Computed values

PBEsol+DMFT run on Sc3RuPt2 [P4/mmm], (110)-oriented surface, 4.6 Å film finished: electronic specific heat coefficient Cel/T = 7.764 mJ/(mol K²)
r²SCAN+rVV10 run on HfGeTe [P4/nmm] finished: E above hull = 14 meV atom⁻¹, atomisation energy per atom = 5.18 eV per atom, N(EF) = 0.12 per eV per atom, γ_bare = 0.84 mJ/(mol K²), density = 9.92 g/cc, DFT+SOC formation energy = -0.760 eV per atom; vs measured: density = 9.88 g/cm³ (tetragonal, X-ray density)
r2SCAN run on Y4Rh3Ir [P4/mmm] finished: E above hull = 0.0 meV atom⁻¹, atomisation energy per atom = 5.87 eV per atom, N(EF) = 0.35 per eV per atom, γ_bare = 6.64 mJ/(mol K²), density = 8.92 g/cc, DFT+SOC formation energy = -0.873 eV per atom
r2SCAN run on TaRuBe [P-62m] finished: E above hull = 0.0 meV atom⁻¹, atomisation energy per atom = 6.56 eV per atom, N(EF) = 0.19 per eV per atom, γ_bare = 1.35 mJ/(mol K²), density = 12.49 g/cc, DFT+SOC formation energy = -0.551 eV per atom
r2SCAN run on SrCr5S8 [Cm] finished: E above hull = 35 meV atom⁻¹, atomisation energy per atom = 4.26 eV per atom, N(EF) = 0.27 per eV per atom, γ_bare = 9.0 mJ/(mol K²), density = 3.94 g/cc
r2SCAN run on Ti2Pt2AlSb [I-42d] finished: S_vib at 50 K = 15.0 J/(mol K), S_vib at 100 K = 54.6 J/(mol K), S_vib at 200 K = 128.4 J/(mol K), S_vib at 298 K = 181.2 J/(mol K), S_vib at 600 K = 280.8 J/(mol K), S_vib at 1000 K = 356.4 J/(mol K)
r2SCAN run on Cu3Ga7 [Im-3m] finished: E above hull = 84 meV atom⁻¹, atomisation energy per atom = 3.16 eV per atom, N(EF) = 0.27 per eV per atom, γ_bare = 6.4 mJ/(mol K²), density = 7.13 g/cc
r²SCAN, quasi-harmonic to first order, at constant pressure, with the electrons' part, if any run on Ca3(BO3)2 [R-3c] finished: heat capacity at constant pressure at 300 K (r2SCAN) = 190 J/(mol K); vs measured: heat capacity = 187.9 J/(mol K) (298 K)
r2SCAN run on La2Mn3Cu9P7 [P-6] finished: E above hull = 0.0 meV atom⁻¹, atomisation energy per atom = 4.22 eV per atom, N(EF) = 0.07 per eV per atom, γ_bare = 3.6 mJ/(mol K²), density = 6.58 g/cc
r2SCAN run on Mg2MoRu [P4mm] finished: E above hull = 85 meV atom⁻¹, atomisation energy per atom = 3.84 eV per atom, N(EF) = 0.30 per eV per atom, γ_bare = 2.80 mJ/(mol K²), density = 6.00 g/cc
r2SCAN run on In3Al2N5 [I-4m2] finished: lowest Γ-point phonon frequency excluding acoustic modes (imaginary reported as negative) = 88.13 1/cm, average linear thermal expansion coefficient at 300 K = 2.918 ×10⁻⁶ K⁻¹, thermodynamic Grüneisen parameter γth at 300 K = 0.651, constant-pressure heat capacity at 300 K = 178.9 J/(mol K), entropy at 298.15 K = 181.7 J/(mol K)
r2SCAN run on Cu12Al3Ge [P4/mmm] finished: E above hull = 20 meV atom⁻¹, atomisation energy per atom = 3.97 eV per atom, N(EF) = 0.28 per eV per atom, γ_bare = 10.6 mJ/(mol K²), density = 7.83 g/cc
r2SCAN run on TiW2 [Fmmm] finished: E above hull = 64 meV atom⁻¹, atomisation energy per atom = 6.88 eV per atom, N(EF) = 0.84 per eV per atom, γ_bare = 5.94 mJ/(mol K²), density = 14.38 g/cc, DFT+SOC formation energy = 0.002 eV per atom
r2SCAN run on ZrMnIr [Imma] finished: E above hull = 0.0 meV atom⁻¹, atomisation energy per atom = 6.05 eV per atom, N(EF) = 0.63 per eV per atom, γ_bare = 4.47 mJ/(mol K²), density = 11.49 g/cc, DFT+SOC formation energy = -0.713 eV per atom
r2SCAN run on Y3Ag4Sn4 [Immm] finished: E above hull = 2 meV atom⁻¹, atomisation energy per atom = 3.90 eV per atom, N(EF) = 0.21 per eV per atom, γ_bare = 5.4 mJ/(mol K²), density = 7.63 g/cc, DFT+SOC formation energy = -0.545 eV per atom
PBEsol+DMFT run on Y2Ni2Al [Immm] finished: electronic specific heat coefficient Cel/T = 8.930 mJ/(mol K²)
r2SCAN run on LaCoP [I4_1md] finished: E above hull = 195 meV atom⁻¹, atomisation energy per atom = 5.03 eV per atom, N(EF) = 0.23 per eV per atom, γ_bare = 1.62 mJ/(mol K²), density = 6.45 g/cc
PBEsol+DMFT run on Sc4IrRh3Pt4Zn4 [P-43m] finished: electronic specific heat coefficient Cel/T = 14.93 mJ/(mol K²)
r2SCAN run on Y2Co2GeC [Immm] finished: E above hull = 57 meV atom⁻¹, atomisation energy per atom = 5.35 eV per atom, N(EF) = 0.23 per eV per atom, γ_bare = 3.24 mJ/(mol K²), density = 6.22 g/cc
r2SCAN run on NbCoSn half-Heusler finished: heat capacity at constant volume (50 K) = 14.1 J/(mol K), heat capacity at constant volume (100 K) = 40.8 J/(mol K), heat capacity at constant volume (200 K) = 63.0 J/(mol K), heat capacity at constant volume (298 K) = 69.0 J/(mol K), heat capacity at constant volume (600 K) = 73.2 J/(mol K), heat capacity at constant volume (1000 K) = 74.4 J/(mol K)
PBEsol+DMFT run on Co2Se3 [R-3c], (0001)-oriented surface, 5.2 Å film finished: electronic specific heat coefficient Cel/T = 17.855 mJ/(mol K²)
PBEsol+DMFT run on CaRhSi3 [I4mm] finished: electronic specific heat coefficient Cel/T = 4.695 mJ/(mol K²)
PBEsol+DMFT run on RuB2 [Pmmn], -1% biaxial strain in the (100) plane finished: electronic specific heat coefficient Cel/T = 1.596 mJ/(mol K²); vs measured: RuB2 (Pmmn): Sommerfeld coefficient = 1.65 mJ/(mol K²) (from 0.085 to 3 K, from the heat capacity, on a polycrystal)
r²SCAN+DMFT at 600 K with a fixed double counting run on MnAlSi [I4mm], double counting: fixed, bands: r2scan, kelvin: 600 finished: relative DMFT spectral weight of the magnetic ions at the poorer gap edge (taken as 0 for no gap or a gap set by a wide band) = 0.00 %, electronic heat capacity coefficient by DMFT = 3.3 mJ/(mol K²)